Calculated properties

LaRuZn<sub>2</sub> in C2/c by r2SCAN => enthalpy of formation -0.34 eV atom⁻¹
Ta<sub>2</sub>Ru(103) surface in I4/mmm by r2SCAN => electron work function 4.56 eV
Sr5Al9 in R-3m by r2SCAN => real permittivity ε′ at 633 nm 1.4, ε″(633 nm) 21
ordered AlP<sub>0.2</sub>Sb<sub>0.8</sub> in I-4 by SCAN (remark: doubtful) => electron effective mass m* 0.33 m0
Ti2SnC MAX phase in P63/mmc by optB86b-vdW => lattice parameter a 3.157 Å, c lattice constant 13.671 Å; vs lab value: a = 3.164, c = 13.69 Å (211 MAX phase, hexagonal, powder, 300 K, synchrotron XRD)
Mg<sub>4</sub>NiAu<sub>3</sub> in P4/mmm by r2SCAN => ε″ (interband, 3 eV) 5.2, ε″ (interband, 5 eV) 2.7
Cd<sub>17</sub>Tl<sub>2</sub> in R-3m by r2SCAN => volume 23.6 Å³ per atom
PuSF in P4/nmm by HSE06 => computed smallest direct gap 0.36 eV
Ba<sub>3</sub>Ag<sub>2</sub>S<sub>4</sub> in C2/m, electron carriers by r2SCAN + SOC => maximum power factor divided by relaxation time at room temperature with a Seebeck coefficient magnitude of at least 100 μV/K 6.9 ×10¹⁰ W/(m K² s)
ordered AgFeRh<sub>4</sub>Al<sub>0.5</sub>Ga<sub>1.5</sub> in I4/mmm by PET-OMat-S (machine-learned potential) => polycrystalline shear wave velocity 2.510 km s⁻¹, Debye temperature from elastic wave velocities 345.8 K
CaHAsO<sub>4</sub> in P2/c by r2SCAN => H–O nearest-neighbor distance 1.20 Å, As–O nearest-neighbor distance 1.67 Å, Ca–O nearest-neighbor distance 2.36 Å
FePdPtAg in P4mm by r2SCAN => L* value 80, a* (CIELAB colour) 2, b* coordinate in CIELAB colour space -4, colour coordinate C* (CIELAB) 4